crystal	symmetry	measured	functional	remark	result
tau-Ni₂₁Hf₂B₆	-	-	r²SCAN	the magnetic order is undecided	largest atomic moment 0.15 μB; magnetisation 0.02 T; size of the spin polarisation at Fermi level 7 %; lead of parallel spins over the best other order 1 meV per magnetic atom
cubic AlFe₁₀B₃	No. 225	-	r²SCAN	-	largest atomic moment 2.58 μB; magnetisation 1.81 T; size of the spin polarisation at Fermi level 30 %; lead of parallel spins over the best other order 181 meV per magnetic atom
Er2Co2Sn	Cmmm	-	r²SCAN	4f moments left out	largest atomic moment 1.57 μB; magnetisation 0.00 T; size of the spin polarisation at Fermi level 0.00 %; lead of parallel spins over the best other order -47 meV per magnetic atom
tetragonal FeCuYBaO₅	No. 99	-	r²SCAN	-	largest atomic moment 3.56 μB; magnetisation 0.00 T; lead of parallel spins over the best other order -153 meV per magnetic atom
monoclinic CoFeGe₂	No. 4	-	r²SCAN	-	largest atomic moment 1.95 μB; magnetisation 0.00 T; size of the spin polarisation at Fermi level 0.00 %; lead of parallel spins over the best other order -27 meV per magnetic atom
orthorhombic MnCrB₃	No. 63	-	r²SCAN	the magnetic order is undecided	largest atomic moment 2.33 μB; magnetisation 0.00 T; size of the spin polarisation at Fermi level 0.00 %; lead of parallel spins over the best other order -40 meV per magnetic atom
CaBe2Ge2-type Ir₂GdSi₂	-	-	r²SCAN	-	largest atomic moment 7.09 μB; magnetisation 0.00 T; size of the spin polarisation at Fermi level 0.00 %; lead of parallel spins over the best other order -7 meV per magnetic atom
TiMn2Rh	P4/mmm	-	r²SCAN	-	largest atomic moment 4.13 μB; magnetisation 0.14 T; size of the spin polarisation at Fermi level 11 %; lead of parallel spins over the best other order -209 meV per magnetic atom
rhombohedral Ir₂₅Mn₃	No. 146	-	r²SCAN	the magnetic order is undecided	largest atomic moment 3.55 μB; magnetisation 0.08 T; size of the spin polarisation at Fermi level 1 %; lead of parallel spins over the best other order -72 meV per magnetic atom
monoclinic GeRu₂O₇	No. 11	-	r2SCAN+rVV10	-	largest atomic moment 1.05 μB; magnetisation 0.00 T
orthorhombic AlMgSc₃	No. 63	-	r²SCAN	-	largest atomic moment 0.39 μB; magnetisation 0.10 T; size of the spin polarisation at Fermi level 1 %
FePtCr2RhTe4	P3m1	-	r²SCAN	the magnetic order is undecided	largest atomic moment 3.27 μB; magnetisation 0.20 T; size of the spin polarisation at Fermi level 27 %; lead of parallel spins over the best other order -151.5 meV per magnetic atom
hexagonal Ni₇Ta	No. 187	-	r²SCAN	-	largest atomic moment 0.66 μB; magnetisation 0.00 T; size of the spin polarisation at Fermi level 0.00 %; lead of parallel spins over the best other order -5 meV per magnetic atom
CuRu2OI6	C2/m	-	r2SCAN+rVV10	-	largest atomic moment 0.62 μB; magnetisation 0.01 T; size of the spin polarisation at Fermi level 5 %
orthorhombic MnSmCsSe₃	No. 63	-	r²SCAN	4f moments left out	largest atomic moment 4.16 μB; magnetisation 0.00 T; lead of parallel spins over the best other order -58 meV per magnetic atom
Heusler Mn2VAl	Fm-3m	ordered moment 1.5 μB (L21, for Mn, 298 K, neutron powder diffraction), saturation moment per atom 0.485 μB (full Heusler, 5 K, magnetisation)	GGA-PBEsol	-	largest atomic moment 1.29 μB; magnetisation 0.49 T; size of the spin polarisation at Fermi level 92 %
Zn6Mn5Ge3N14	R3	-	r²SCAN	-	largest atomic moment 3.10 μB; magnetisation 0.62 T; size of the spin polarisation at Fermi level 100 %; lead of parallel spins over the best other order 23 meV per magnetic atom
orthorhombic Pt₃NiCoMo₂	No. 59	-	r²SCAN	the magnetic order is undecided	largest atomic moment 2.09 μB; magnetisation 0.31 T; size of the spin polarisation at Fermi level 29 %; lead of parallel spins over the best other order 0.0 meV per magnetic atom
orthorhombic Fe₅ZrGe	No. 31	-	r²SCAN	-	largest atomic moment 2.80 μB; magnetisation 1.45 T; size of the spin polarisation at Fermi level 26 %; lead of parallel spins over the best other order 24 meV per magnetic atom
monoclinic MoMnF₅	No. 15	-	r2SCAN+U	the magnetic order is undecided	largest atomic moment 4.16 μB; magnetisation 0.23 T; lead of parallel spins over the best other order -7 meV per magnetic atom
Fe3Ni3Sb4	P2/m	-	r2SCAN+rVV10	the magnetic order is undecided	largest atomic moment 2.83 μB; size of the spin polarisation at Fermi level 24 %
orthorhombic Cu₄Pd₃Mn	No. 71	-	r²SCAN	-	largest atomic moment 4.12 μB; magnetisation 0.00 T; size of the spin polarisation at Fermi level 0.00 %; lead of parallel spins over the best other order -17 meV per magnetic atom
monoclinic TaCa₂Te₄	No. 8	-	r²SCAN	the magnetic order is undecided	largest atomic moment 0.16 μB; magnetisation 0.00 T; size of the spin polarisation at Fermi level 6 %; lead of parallel spins over the best other order 1 meV per magnetic atom
Sc3S2	P63mc	-	r2SCAN+rVV10	-	largest atomic moment 0.26 μB; magnetisation 0.11 T; size of the spin polarisation at Fermi level 27 %; lead of parallel spins over the best other order 12 meV per magnetic atom
trigonal MnMg₂F₆	No. 162	-	r2SCAN+U	the magnetic order is undecided	largest atomic moment 4.32 μB; magnetisation 0.00 T; lead of parallel spins over the best other order 0.0 meV per magnetic atom
hexagonal Co₁₂Ca₂P₇	No. 174	-	r²SCAN	-	largest atomic moment 1.36 μB; magnetisation 0.35 T; size of the spin polarisation at Fermi level 45 %; lead of parallel spins over the best other order 22 meV per magnetic atom
monoclinic Fe₂La₂P₂N	No. 12	-	r²SCAN	-	largest atomic moment 2.34 μB; magnetisation 0.00 T; size of the spin polarisation at Fermi level 0.00 %; lead of parallel spins over the best other order -58 meV per magnetic atom
tetragonal GeIr₂O₇	No. 113	-	r2SCAN+rVV10	the magnetic order is undecided	largest atomic moment 0.12 μB; magnetisation 0.00 T; size of the spin polarisation at Fermi level 16 %; lead of parallel spins over the best other order 4 meV per magnetic atom
Gd2Si2O7	Pnma	-	r²SCAN	the magnetic order is undecided	largest atomic moment 6.85 μB; magnetisation 0.00 T; lead of parallel spins over the best other order -1 meV per magnetic atom
tetragonal Fe₁₀CoMg₄O₂₀	No. 88	-	r2SCAN+U	-	largest atomic moment 4.03 μB; magnetisation 1.44 T; lead of parallel spins over the best other order -25 meV per magnetic atom